Computed values

compound & space group & system & method & remark & result & expt. \\
\hline
wurtzite GaN & P6$_{3}$mc, #186 & (Sc$_\text{Ga}$–P$_\text{N}$) defect complex & DFT-HSE06 & - & binding energy of the complex (Fermi level in the middle of the gap, energy cost of separating the pair) -0.27 eV; binding energy of the complex (Fermi level at the conduction band minimum, energy cost of separating the pair) -0.27 eV; binding energy of the complex (neutral pair from neutral constituents, energy cost of separating the pair) -0.27 eV & - \\
LaTeCl & P4/nmm, #129 & - & r2SCAN+rVV10 & - & tellurium 5p band centre (filled states only, valence band top at zero) -1.64 eV; Cl 3p electron count per atom (filled states) 5.3; chlorine 3p band centre (filled states only, valence band top at zero) -4.41 eV & - \\
Hf2TiFe & Imm2 & - & DFT-r2SCAN & - & density of states at the Fermi energy including spin-orbit interaction 0.72 per eV per atom; SOC-corrected cohesive energy 5.37 eV per atom & - \\
BaPtZn2Sn & I4mm & 119Sn Mössbauer spectrum & DFT-r2SCAN & - & Sn Mössbauer isomer shift with respect to CaSnO$_{3}$ or SnO$_{2}$ 2.04 mm/s; Sn quadrupole splitting -0.47 mm/s; electric field gradient V$_{zz}$ at Sn 5.64 ×10²¹ V/m²; EFG asymmetry parameter η at the Sn site 0.00 & - \\
TiCu$_{7}$Al$_{5}$ & Imm2, #44 & - & DFT-r2SCAN & - & nearest-neighbour Cu–Cu distance 2.42 Å; first-neighbor distance r(Cu–Al) 2.47 Å; first-neighbor distance r(Ti–Al) 2.82 Å & - \\
Co4Mn3 & R-3m & - & SevenNet-l3i5 (machine-learned potential) & - & lowest optical-branch frequency at the BZ center (negative for an imaginary mode) 57.59 1/cm & - \\
Li5Ni4CoO10 & C2/m & - & r2SCAN+U & - & E$_{form}$ -1.52 eV per atom & - \\
tetragonal zircon BiVO$_{4}$ & I4$_{1}$/amd, #141 & - & WC & doubtful: it includes the strain energy of another functional's geometry & E$_{form}$ -2.00 eV per atom & - \\
SiO2 & R-3 & - & DFT-r2SCAN & - & shear modulus of elasticity 13.2 GPa; Young's modulus 28.8 GPa; Poisson's ratio ν 0.09; density ρ 1.86 g/cc; hydrostatic bulk modulus 6.8 GPa; universal anisotropy index (5G_V/G$_{R}$ + K$_{V}$/K$_{R}$ − 6) 4.8 & SiO2 (amorphous): shear modulus 30 GPa, Poisson's ratio 0.17 (glass); SiO2 (amorphous, fused quartz): Young's modulus 72.4 GPa; SiO2 (rutile-type (stishovite), P42/mnm): bulk modulus 302 GPa (ultrasonic interferometry); SiO2 (α tridymite, C2/c): density 2270 kg/m³ \\
wurtz-stannite Li$_{2}$CdSiS$_{4}$ & - & - & DFT-r2SCAN & - & static dielectric constant κ 7.3 & - \\
VW$_{4}$Ge$_{3}$ & I4/mcm, #140 & (001) biaxial strain, ε = -0.75% & DFT-PBEsol & - & volume 14.5 Å³/atom & - \\
SrRh$_{4}$Sn$_{6}$ & I-42m, #121 & - & DFT-r2SCAN & - & mean Bader effective charge Q$_{B}$ of Sr 1.37 e; mean Bader effective charge Q$_{B}$ of Rh -0.87 e; mean Bader effective charge Q$_{B}$ of Sn 0.35 e & - \\
GaBP$_{2}$ & Pmc2$_{1}$, #26 & - & DFT-PBEsol & - & incompressibility 117 GPa & - \\
Cu$_{2}$ZrTeSeS & C2/m, #12 & - & DFT-r2SCAN & - & calculated smallest same-k valence-to-conduction gap with SOC 0.40 eV & - \\
Rb$_{2}$RuBrCl$_{5}$ & I4mm, #107 & - & r2SCAN+rVV10 & - & E$_{form}$ -1.51 eV per atom & - \\
AgCoO$_{2}$ & P6$_{3}$/mmc, #194 & H$_\text{i}$ & DD-RSH-CAM & - & E(+/0) - E$_{VBM}$ 1.86 eV; E$_{CBM}$ - E(+/0) 1.54 eV & - \\